Computed values

| compound | space group | case | expt. | theory | remark | Sommerfeld coefficient γ [mJ/(mol K²)] |
|---|---|---|---|---|---|---|
| Pt4CoNi | P4/nmm | 2 + 2 superlattice | - | PBEsol+DMFT | - | 69.72 |
| Ta5Cr | P-3m1 | - | - | PBEsol+DMFT | - | 17.658 |
| NbHf2B6 | P6/mmm, hexagonal | - | - | PBEsol+DMFT | - | 4.518 |
| NiSi | Pmmn | +5.4% shear strain between [010] and [100] | unstrained NiSi (Pnma): Sommerfeld coefficient 1.73 mJ/(mol K²) | PBEsol+DMFT | - | 1.428 |
| vanadium aluminum carbide MAX phase (V2AlC) | - | -1% biaxial strain in the (10-10) plane | unstrained V2AlC (MAX phase, P63/mmc): Sommerfeld coefficient 9.08 mJ/(mol K²) (low-temperature heat capacity) | PBEsol+DMFT | - | 6.936 |
| ZnTi2N | P6_3/mmc, hexagonal | - | - | PBEsol+DMFT | - | 5.920 |
| NiPdMg2 | P4/mmm, tetragonal | - | - | PBEsol+DMFT | - | 3.456 |
| CrIrCo2 | Cmcm | - | - | PBEsol+DMFT | - | 17.504 |
| CrHfC | P3m1, trigonal | - | - | PBEsol+DMFT | - | 13.218 |
| Ni4PtCo | Cmmm, orthorhombic | - | - | PBEsol+DMFT | - | 108.90 |
| Co8Ir | I4/mmm, tetragonal | at 16 GPa | - | PBEsol+DMFT | - | 68.481 |
| Al3CuRu2 | - | (010)-oriented film, about 12 Å thick ({110} on the underlying cubic axes), with W for the outermost Ru | - | PBEsol+DMFT | - | 5.976 |
| NiVBaP2 | I-4m2, tetragonal | +1.6% biaxial strain in the (110) plane, other dimensions held | - | PBEsol+DMFT | - | 29.870 |
| rutile ruthenium(IV) oxide (RuO2) | - | +1% uniaxial strain along [100] | RuO2 (P42/mnm): Sommerfeld coefficient 5.13 mJ/(mol K²) (from 1.1 to 10 K, from the heat capacity, on a single crystal) | PBEsol+DMFT | - | 13.923 |
| ordered Zr0.5Ti0.5Se1.5Te0.5 | Cm, monoclinic | - | - | PBEsol+DMFT | - | 1.203 |
| CuAgCo2 | P4mm, tetragonal | - | - | PBEsol+DMFT | - | 73.44 |
| AuMnSc2C | P4/mmm, tetragonal | - | - | PBEsol+DMFT | not the ground state | 49.160 |
| AlCo2Ta2 | P4/mbm, tetragonal | - | - | PBEsol+DMFT | - | 8.865 |
| Nb2RuNi | P4/mmm | on the lattice of W2RuNi | - | PBEsol+DMFT | - | 9.032 |
| MoGeO2 | C2/m, monoclinic | - | - | PBEsol+DMFT | - | 3.692 |
| Ru2TaZr | P4/mmm, tetragonal | - | - | PBEsol+DMFT | - | 8.092 |
| VAg2BaS4 | I222, orthorhombic | - | - | PBEsol+DMFT | - | 47.272 |
| Ga2MoNb2 | P4/mbm, tetragonal | (100) surface, 13.5 Å film | - | PBEsol+DMFT | - | 10.160 |
| MnP-type palladium monosilicide (PdSi) | - | +1.5% uniaxial strain along [010] | - | PBEsol+DMFT | - | 1.078 |